compound, space group, system, measured, theory, remark, result
GaVO4, P1, -, -, SOGGA, -, computed smallest direct gap 2.332 eV
AlAuS2, "R-3m, rhombohedral", conduction electrons, -, r2SCAN + SOC, -, Seebeck coefficient at 900 K (doping 1e+18 per cm³) -598 μV/K; Seebeck coefficient at 900 K (doping 1e+19 per cm³) -401 μV/K; Seebeck coefficient at 900 K (doping 1e+20 per cm³) -210 μV/K; Seebeck coefficient at 900 K (doping 1e+21 per cm³) -73 μV/K
PbSeO3, "P21/c, monoclinic", -, PbSeO3 (P21/m): band gap 3.17 eV, hybrid DFT (HSE06), -, computed least direct gap 4.65 eV; computed band gap with spin-orbit coupling 4.17 eV; computed least direct gap with spin-orbit coupling 4.30 eV
V2Mg2O7, "C2/c, monoclinic", "(0 0 1) facet, outermost layer Mg, subsurface O, from the bulk band edges", -, DFT (r2SCAN), -, surface electron affinity 4.3 eV
Cu4PtCo3, "P2/m, monoclinic", -, -, DFT (PBEsol), -, volume 12 Å³ per atom
Ru2NiCeB2, "Cmmm, orthorhombic", -, -, DFT (r2SCAN), -, states at the Fermi level 0.57 per eV per atom
C2/c Pd5B2(100) on C2/c V2Se9(110), -, -, -, r2SCAN+rVV10 with HSE06 band edges, this method failed a lab check: a barrier's change between two metals on one substrate, electron barrier 0.852 eV; hole barrier 0.681 eV
rhombohedral KIO3, R3m, -, "KIO3 (P1): optical gap 4.02 eV (single crystal, 298 K, optical absorption edge)", hybrid DFT (HSE06), -, computed band gap 3.6 eV
RhScBa3O6, "R-3c, rhombohedral", -, -, DFT (r2SCAN), -, strongest infrared line 517 cm-1; strongest infrared line's intensity 1886 km/mol; total infrared intensity 7618 km/mol; highest polar longitudinal frequency 597 cm-1
AlGa2Ta5, "I4/mcm, tetragonal", -, -, DFT (r2SCAN), -, states at Fermi level with spin-orbit coupling 0.52 per eV per atom
BiAlZn2O6, "R3, rhombohedral", -, -, DFT (r2SCAN), -, lowest optical phonon at the zone centre (negative if imaginary) 124.2 cm⁻¹
AlInB2P4, "Pmm2, orthorhombic", -, -, DFT (PBEsol), -, transverse speed of sound in a polycrystal 4.232 km/s; elastic Debye temperature 548.6 K
RbCaLaCl6, P-31c, -, -, r2SCAN+rVV10, -, "electrons per atom (filled shells, Rb 4p) 6.0; band centre from the valence band top (filled shells, Rb 4p) -7.89 eV; electrons per atom (filled shells, La 5d) 1.5; electrons per atom (filled shells, La 4f) 0.2; band centre from the valence band top (filled shells, La 4f) -0.43 eV; electrons per atom (filled shells, Cl 3p) 5.6"
MgCs2H4, "I4/mmm, tetragonal", conduction electrons, -, r2SCAN + SOC, -, Seebeck coefficient at 600 K (doping 1e+18 per cm³) -622 μV/K; Seebeck coefficient at 600 K (doping 1e+19 per cm³) -424 μV/K; Seebeck coefficient at 600 K (doping 1e+20 per cm³) -237 μV/K; Seebeck coefficient at 600 K (doping 1e+21 per cm³) -99 μV/K
Pd2Am, "Fd-3m, cubic", -, -, DFT (r2SCAN), -, nearest neighbours (Pd–Pd) 2.73 Å; nearest neighbours (Am–Pd) 3.21 Å
marcasite-type OsSb2, -, r2SCAN-optimized structure, band gap 0.2 eV, G₀W₀@PBE, -, computed band gap 0.6 eV
MoLi2O4, "R-3, rhombohedral", conduction electrons, -, HSE06 + SOC, "The electrons are so heavy that they may hop rather than move in bands, which the calculation assumes", Seebeck coefficient at 900 K (doping 1e+18 per cm³) -883 μV/K; Seebeck coefficient at 900 K (doping 1e+19 per cm³) -685 μV/K; Seebeck coefficient at 900 K (doping 1e+20 per cm³) -486 μV/K; Seebeck coefficient at 900 K (doping 1e+21 per cm³) -289 μV/K
Zn4B6O13, "I-43m, cubic", "(1 1 0) facet, outermost layer a half layer of B, subsurface 2 O", -, DFT (r2SCAN), -, outer atoms move out from slab middle (B) -0.43 Å
HoAl, Pbcm, -, -, DFT (r2SCAN), -, width of hyperbolic range 0.00 eV; mean interband ε2 from 800 to 2500 nm 42
Ca4Bi2Te, I-42d, -, -, r2SCAN+rVV10 and r2SCAN, -, mean longitudinal polar phonon 22 meV
RhLiRb2Br6, "P-3m1, trigonal", uniaxial strain ε = +1% along [11-20], -, DFT (PBEsol), -, "energy relative to the unstrained cell 0.200 meV/atom; uniaxial stress, positive in tension 0.216 GPa"
C16H21BrO, "P21, monoclinic", -, -, r2SCAN+rVV10, -, nearest neighbours (C–H) 1.08 Å; nearest neighbours (C–O) 1.36 Å; nearest neighbours (C–C) 1.39 Å; nearest neighbours (C–Br) 1.91 Å
Al5Cu5Th2, "Pmmm, orthorhombic", -, -, "Ziman's formula (on r2SCAN's electron-phonon coupling, with PBEsol's spin-orbit correction)", -, rise of the phonon-limited resistivity with temperature at 300 K 0.362 % per K
A15 Cr3Si, -, -, "shear modulus 137 GPa, Young's modulus 342 GPa (single crystal, Voigt-Reuss mean of ultrasonic elastic constants), Poisson's ratio 0.286, C11 415.5 GPa (single crystal, ultrasonic wave speeds), C12 98.7 GPa", vdW-DF3-opt2, -, isotropic shear modulus 158 GPa; isotropic Young's modulus 392 GPa; isotropic Poisson's ratio 0.245; elastic constant C11 497 GPa; elastic constant C12 136 GPa; elastic constant C13 136 GPa